Computed values

formula; space group; case; theory; remark; result; measured
CsBa2TlI6; #146; -; PBEsol; -; mean atomic volume 52.4 Å³ per atom; -
GaAs1−xPx (x = 0.0625)/In0.125Ga0.875As0.9375P0.0625, pseudomorphic on GaAs(001); -; -; HSE06+SOC; -; "band offset CBM(In0.125Ga0.875As0.9375P0.0625) − CBM(GaAs0.9375P0.0625) -0.151 eV; band offset VBM(GaAs0.9375P0.0625) − VBM(In0.125Ga0.875As0.9375P0.0625) -0.0485 eV; theoretical band gap Eg of GaAs0.9375P0.0625 1.35 eV; theoretical band gap Eg of In0.125Ga0.875As0.9375P0.0625 1.15 eV"; -
La2FeAgC; #123; -; r2SCAN; -; mean atomic volume 21.9 Å³ per atom; -
HfZr2Pt4Sb4; #121; -; r2SCAN; -; "frequency of the strongest IR mode 167 cm⁻¹; integrated intensity of the strongest infrared absorption band 327 km/mol; ΣI_IR 1200 km/mol; largest ωLO among the polar modes 231 cm⁻¹"; -
WTi2Al3; #38; under uniaxial strain of +1.2% in the [001] direction; PET-OMat-S (machine-learned potential); -; mean atomic volume 15.9 Å³ per atom; -
Li2In2GeS6; #9; -; HSE06; -; theoretical minimum vertical gap between the valence and conduction bands 3.17 eV; band gap 3.45 eV (powder)
cubic Cs2AgBiCl6; -; -; r2SCAN+rVV10; -; "E_hull 0.0 meV/atom; cohesion energy 3.16 eV/atom; mass density 4.29 g/cm³; DFT+SOC formation energy -1.609 eV/atom"; -
Y4Co4Ga; #12; -; r2SCAN; -; "yttrium 4d density of states at the Fermi energy per eV per yttrium atom 0.57; cobalt 3d density of states at the Fermi energy per eV per cobalt atom 0.42; gallium 4s density of states at the Fermi energy per eV per gallium atom 0.017; gallium 4p density of states at the Fermi energy per eV per gallium atom 0.43"; -
Mg3Si6P8; #212; H interstitial (H_i), at the allowed chemical potentials that minimize its formation energy; r2SCAN with HSE06 band edges; -; ΔHf (EF = E_VBM + Eg/2) 1.15 eV; -
Sr2Ag3Zn4Ga; #115; -; r2SCAN; -; "strontium 4d density of states at the Fermi energy per eV per strontium atom 0.75; silver 4d density of states at the Fermi energy per eV per silver atom 0.042; zinc 3d density of states at the Fermi energy per eV per zinc atom 0.007; gallium 4s density of states at the Fermi energy per eV per gallium atom 0.042; gallium 4p density of states at the Fermi energy per eV per gallium atom 0.60"; -
ordered Na0.8Li0.2At; #166; -; HSE06; -; theoretical electronic band gap 3.43 eV; -
Cs2AgFeCl6; #225; -; r2SCAN+U+rVV10; -; mean atomic volume 26.5 Å³ per atom; -
Ba5Eu; Cmmm; 151Eu Mössbauer spectrum; r2SCAN; -; "Eu isomer shift relative to EuF3 -7.1 mm/s; europium nuclear quadrupole coupling e²Qq 3.03 mm/s; main component Vzz of the EFG tensor at Eu 2.41 ×10²¹ V/m²; electric field gradient asymmetry η at the europium nucleus 0.31"; -
AgIrS2; #11; -; r2SCAN+SOC; The undoped crystal's own electrons and holes change the coefficient by 10 μV/K or more up to 10¹⁸ per cm³ at 900 K, and the second set's often at heavier doping and lower temperature too. Those values hang on the gap, and on giving electrons and holes the same relaxation time. r2SCAN usually makes a gap too narrow. HSE06 gives these bands a gap of 1.82 eV; "Seebeck coefficient α (undoped, direction of maximum σ, T = 600 K) -289 uV/K; Seebeck coefficient α (undoped, direction of maximum σ, T = 900 K) -252 uV/K; intrinsic thermopower along the second most conductive direction at 600 K -491 uV/K; intrinsic thermopower along the second most conductive direction at 900 K -366 uV/K; intrinsic Seebeck coefficient along the least conductive principal axis at 600 K -451 uV/K; intrinsic Seebeck coefficient along the least conductive principal axis at 900 K -320 uV/K"; -
orthorhombic Zr3N4; -; N self-interstitial (N_i), chemical potentials set by the host's decomposition products; r2SCAN with HSE06 band edges; further charges may be stable; formation energy at the VBM for charge state -3 8.28 eV; -
LaZnIn; #186; -; PBEsol; -; mean atomic volume 24.7 Å³ per atom; -
CaAlNpO6; #163; -; HSE06; -; theoretical electronic band gap 2.86 eV; -
MgZnO2; Pmc21; -; r2SCAN; -; "average vibrational frequency of the magnesium atoms 359 cm⁻¹; average vibrational frequency of the zinc atoms 186 cm⁻¹; average vibrational frequency of the oxygen atoms 451 cm⁻¹"; -
HfZr3CN3; #221; -; r2SCAN; -; "reflectivity (450 nm) 12 %; reflectivity (550 nm) 80 %; reflectivity (633 nm) 85 %; reflectivity (650 nm) 86 %"; -
RuSe2; #205; at the r²SCAN equilibrium geometry; PBE0; -; theoretical electronic band gap 1.94 eV; band gap 0.9 eV
Hg0.5Zn0.5S0.5Se0.5/ZnSe, pseudomorphic on ZnSe(001); -; -; HSE06+SOC; -; "band offset CBM(ZnSe) − CBM(Hg0.5Zn0.5S0.5Se0.5) 1.091 eV; band offset VBM(Hg0.5Zn0.5S0.5Se0.5) − VBM(ZnSe) 0.080 eV; theoretical band gap Eg of Hg0.5Zn0.5S0.5Se0.5 1.152 eV; theoretical band gap Eg of ZnSe 2.323 eV"; -
PdCuZnGa; #216; -; r2SCAN; -; "abs. cross section per particle volume (small sphere in water, 400–700 nm) 30 μm²/μm³; abs. cross section per particle volume (small sphere in water, 700–1350 nm) 0.79 μm²/μm³"; -
Be/Ga2AsP(001); -; -; r2SCAN with HSE06 band edges; "this method failed a lab check: a barrier's change between two contacts on one III–V crystal; this method failed a lab check: a barrier's change between two nitrides or other such compounds on Si or Ge"; "electron Schottky barrier 0.93 eV; hole Schottky barrier 0.88 eV"; -
SrY5; Amm2; -; r2SCAN; -; "modulus of rigidity 22.6 GPa; modulus of elasticity 55.6 GPa; Poisson ratio (ν) 0.23; mass density 4.09 g/cm³; bulk modulus (K) 34.4 GPa; universal anisotropy 0.05"; -
Al3Sn2F17; P-1; -; r2SCAN; -; mean atomic volume 13.9 Å³ per atom; -
Ca8In2Sn; C2/m; -; r2SCAN; -; "main component Vzz of the EFG tensor at In -7.30 ×10²¹ V/m²; unsigned quadrupole coupling constant (QCC) of In 136 MHz; highest In NQR frequency 22.4 MHz"; -
LaTeF; #187; -; PET-MAD-S 1.6 (machine-learned potential); -; "lowest zone-centre optic mode frequency (negative when imaginary) 112.0 cm⁻¹; lattice thermal conductivity (κxx + κyy + κzz)/3 at 300 K 6.195 W m⁻¹ K⁻¹; in-plane (⊥ c) lattice thermal conductivity at 300 K 5.993 W m⁻¹ K⁻¹; lattice contribution to the c-axis thermal conductivity at 300 K 6.599 W m⁻¹ K⁻¹; average κL at 300 K (isotopically pure) 6.368 W m⁻¹ K⁻¹"; -
C2H5IN6PbS; #14; -; r2SCAN+rVV10; -; "distance between the nearest nitrogen and hydrogen atoms 1.02 Å; distance between the nearest carbon and nitrogen atoms 1.32 Å; distance between the nearest carbon and sulfur atoms 1.71 Å; distance between the nearest lead and nitrogen atoms 2.45 Å; distance between the nearest hydrogen and iodine atoms 2.68 Å"; -
NbRhPtCu; #119; -; r2SCAN; -; "reflectivity (450 nm) 55 %; reflectivity (550 nm) 55 %; reflectivity (633 nm) 55 %; reflectivity (650 nm) 55 %"; -
Cu2MgIn2S5; Cm; at 300 K; r2SCAN; -; "phonon frequency at 50% of cumulative κ_lat (grain size 100 nm) 44 cm⁻¹; phonon frequency at 90% of cumulative κ_lat (grain size 100 nm) 93 cm⁻¹"; -
MgHf2O5; Cmcm; at 600 K; r2SCAN; -; "κL along a in a single 100 nm grain 4.3 W m⁻¹ K⁻¹; κL along b in a single 100 nm grain 2.8 W m⁻¹ K⁻¹; single-grain lattice thermal conductivity κl (c axis, 100 nm grain) 3.0 W m⁻¹ K⁻¹"; -
InGaAl2O6; #15; -; PBEsol, with HSE06's band energies; -; "acoustic phonon contribution to electron resistivity (to the nearest 5%) 0.00 %; electron momentum relaxation time 25 fs; μe (best axis, full e–ph matrix elements) 130 cm²/(V s); n-type Seebeck coefficient magnitude predicted by that model for 10¹⁸ carriers/cm³ 320 uV/K; DOS effective mass m*d of electrons with HSE06 band energies 0.36 m_e; abs(S) at nh = 10¹⁸ cm⁻³ (same model) 600 uV/K"; -